FeCo3 (P-3m1) / DFT-PBEsol / a-axis lattice constant: 2.450 Å / length of lattice vector c: 15.70 Å
Sn₂OF₂ (#12) / r2SCAN+rVV10 / a-axis lattice constant: 9.206 Å / length of lattice vector c: 5.019 Å / density: 5.365 g/cm^3 / nearest-neighbor distance averaged over all atoms: 2.100 Å / interaxial angle β in the conventional cell: 97.43 °; vs experiment: a = 9.296, b = 8.076, c = 5.074 Å (diffraction structure determination, on the paper's own axes), density 5.11 g/cm³ (single crystal, measured density)